First-principles data

Experimentally, undoped Sr2SnO4 (Cmce) has an optical gap of 4.6 eV (roughly, at an unstated temperature, by optical absorption). Zn substituting for Sn in Sr2SnO4 (P42/ncm) (1 in 4) was studied in SCAN0, where its calculated largest E_g near the Fermi energy equals 2.611 eV, its calculated gap between the highest occupied and lowest unoccupied levels equals 0.000 eV, its total magnetization of the cell equals 1.999 μ_B and its largest single-site spin moment (m_max) equals 0.550 μ_B.
chromium monoselenide (I4/mmm) was studied in HSE06, where its total magnetic moment per atom equals 0.00 μB/atom.
Within r2SCAN+rVV10 with HSE06 band edges, sulfur-site phosphorus (P_S) in zirconium(IV) sulfide (P6_3mc) (Wyckoff position 2b at (1/3, 2/3, 0.38)) is found to have an emission linewidth at 300 K for electron capture by the 0 charge state of 0.39 eV.
Within r2SCAN+rVV10, amorphous GeTeSe (atomic ratio Ge:Te:Se = 22:25:53) (remark: a learned potential made the glass) is found to have a ⟨Z*⟩ of Ge of 2.47 e, a ⟨Z*⟩ of Se of -1.09 e and a ⟨Z*⟩ of Te of 0.19 e.
intermetallic V5Mo2Cr2 (P-1) was studied in r2SCAN, where its total magnetic moment per atom equals 0.00 μB/atom.
Within vdW-DF3-opt2, a two-dimensional crystal of SnGeO3 (P2_1/c) (2-layer stack) is found to have a VBM depth below vacuum of 6.11 eV.
Within r2SCAN+rVV10, C4H9NO4S (Pc) is found to have an absolute value of eQV_zz/h at the sulfur nucleus of 44.2 MHz and a highest S NQR frequency of 23.6 MHz.
Within r2SCAN+U shifted to the HSE06 gap, Fe3Li4TeO12 (P2) is found to have a calculated absorption onset relative to the band gap of 0.03 eV, a photon energy at which the direct absorption coefficient reaches 10 μm⁻¹ of 1.75 eV, a linear absorption coefficient (direct transitions, 589 nm) of 4.8 per μm and an ideal solar conversion efficiency of a 0.5 micron thick PV cell without phonon-assisted absorption of 29.2 %.